Calculated properties

Compound	Space group	System	Functional	Remark	Result	lab value
rhombohedral MnFe3Si4 (21-31) surface	R3	-	DFT-r2SCAN	-	E_surf 2.14 J/m2	-
tetragonal molybdenum digermanide (001) surface	-	-	r²SCAN+rVV10	-	work function φ 4.55 eV	-
AgCu4Al3	P3m1	-	MS2	-	computed E_g 0.00 eV	-
double perovskite lead manganese tungstate	Pnma	-	r²SCAN+U	-	formation energy relative to the convex hull 0.0 meV per atom; theoretical density 9.02 g cm⁻³	-
orthorhombic Fe6NiIr	Cmmm	193Ir nuclear gamma resonance (NGR) spectrum	DFT-r2SCAN	-	Ir isomer shift relative to Ir metal 1.04 mm/s	-
trigonal InGaThCl6	P-31c	-	r²SCAN + spin-orbit coupling	-	electronic band gap at the r2SCAN+SOC level 3.37 eV	-
monoclinic SrPtAuBi2	P2_1/m	-	r²SCAN+rVV10	-	strontium 4d density of states at the Fermi energy per eV per strontium atom 0.21; platinum 5d density of states at the Fermi energy per eV per platinum atom 0.25; gold 5d density of states at the Fermi energy per eV per gold atom 0.075; bismuth 6s density of states at the Fermi energy per eV per bismuth atom 0.037; bismuth 6p density of states at the Fermi energy per eV per bismuth atom 0.40	-
cubic WMnCrAl	F-43m	-	DFT-r2SCAN	-	magnetic moment per atom 0.50 μ_B/atom	-
hexagonal KSrCO3F	P-6m2	-	HSE06@PBE	-	computed E_g (direct) 5.998 eV	optical gap = 6.36 eV (single crystal, UV transmission cut-off wavelength)
orthorhombic Ca3Rh8B6	Fmmm	dilute boron-site oxygen	DFT-r2SCAN	-	ΔH_sol at saturation 2.71 eV; volume change 4.1 Å³ per solute atom	-
rhombohedral CaMo4Au2	R-3m	-	DFT-r2SCAN	-	theoretical density 10.26 g cm⁻³; ΔE vs. competing phases 254 meV per atom; atomisation energy per atom 4.57 eV/atom; DOS at E_F 0.60 per eV per atom	-
cubic MnFeAl2	Fm-3m	-	DFT-PBEsol	-	mean atomic volume 12.0 Å³ per atom	-
rhombohedral In4AlAs5	R3m	-	evGW@r²SCAN	-	computed E_g 0.84 eV	-
trigonal LaGaTeO6	P-31c	-	DFT-r2SCAN	-	absolute value of the nuclear quadrupole coupling constant of oxygen 6.01 MHz; highest pure quadrupole resonance frequency of oxygen 1.70 MHz	-
orthorhombic Ba4Nb14O23	Cmmm	-	DFT-r2SCAN	-	K_0 181 GPa	-
triclinic lithium iron hydroxyphosphate (LiFe(PO4)(OH))	P-1	-	r²SCAN+U	-	C45 4.0 GPa; C46 9.6 GPa; C56 7.2 GPa	-
monoclinic Tl2CeP2S7	P2_1/c	-	DFT-HSE06	-	computed smallest direct band-gap energy E_g,dir 3.13 eV	-
Sn2Mg2S3Se	Pmm2	-	DFT-PBEsol	without LO-TO splitting	ω_max(Γ) 324 1/cm	-
rhombohedral Ga4AlPSb4	R3m	-	DFT-PBEsol	without LO-TO splitting	ω_max(Γ) 339 1/cm	-
monoclinic Pb2OI2	C2/m	-	r²SCAN+rVV10	-	mean Bader atomic volume of lead 27.3 Å³; mean Bader atomic volume of oxygen 17.4 Å³; mean Bader atomic volume of iodine 48.3 Å³	-
amorphous O0.6667Ge0.3333	-	germanium-site titanium, mean over sites	DFT-HSE06	this method missed its lab check; a learned potential made the glass; only 3 of 6 sites gave a value	unrelaxed charge transition level from E_VBM, -2 → -1 in the -2 geometry 2.44 eV; vertical trap depth below the conduction band edge for q = -2 → -1 2.81 eV	-
CaHI	P4/nmm	-	r²SCAN+rVV10	-	mean atomic volume 23.5 Å³ per atom	volume = 24.70 Å³/atom (diffraction)
cubic Laves phase GdAl2	-	-	revPBE+D3	-	elastic stiffness c33 186 GPa; elastic stiffness c44 71.3 GPa; elastic stiffness c66 71.3 GPa	C44 = 64.61 GPa (4 K, measured elastic constants)
tetragonal SrBe2N2	I4/mcm	strontium-site lanthanum, in the growth that favours it most	r²SCAN with HSE06 band edges	-	formation energy at the VBM for charge state +1 -2.68 eV; formation energy at the VBM for charge state 0 0.35 eV	-
orthorhombic barium tetrafluoroberyllate (BaBeF4)	Pnma	(001) slab, F termination above F and Ba, from the bulk band edges	DFT-r2SCAN	-	E_vac − E_CBM 0.17 eV	-
SnVF4	C2/c	-	r²SCAN+U	-	formation energy relative to the convex hull 108 meV per atom; theoretical density 4.65 g cm⁻³; E_form (SOC) -2.620 eV/atom	-
ZrNBr on BiI3	-	-	r²SCAN+rVV10	-	adhesion energy 10.49 meV/Å²; interlayer spacing 3.662 angstrom; interlayer dipole step -0.02 eV	-
rhombohedral Pr3Th4N7	R3	-	DFT-r2SCAN	-	shear modulus of elasticity 90 GPa; elastic modulus (E) 229 GPa	-
orthorhombic C5H9DyN2O8	C222_1	-	r²SCAN+rVV10	4f levels left out	hydrostatic pressure coefficient of the energy gap -19.4 meV/GPa; computed band gap volume deformation potential 0.82 eV; computed direct-gap volume deformation potential a_V 0.48 eV; bulk modulus −V(∂P/∂V) 42.1 GPa	-
tetragonal TaPt8	I4/mmm	+1.6% uniaxial strain along [100]	EAM (force field)	-	mean atomic volume 15.4 Å³ per atom	-
orthorhombic Ag2Au7Ge2	Immm	-	DFT-r2SCAN	-	electronic density of states N(E_F) with SO coupling 0.28 per eV per atom	-
orthorhombic PdPt4	Immm	-	DFT-r2SCAN	-	ΔH_f -0.02 eV/atom	-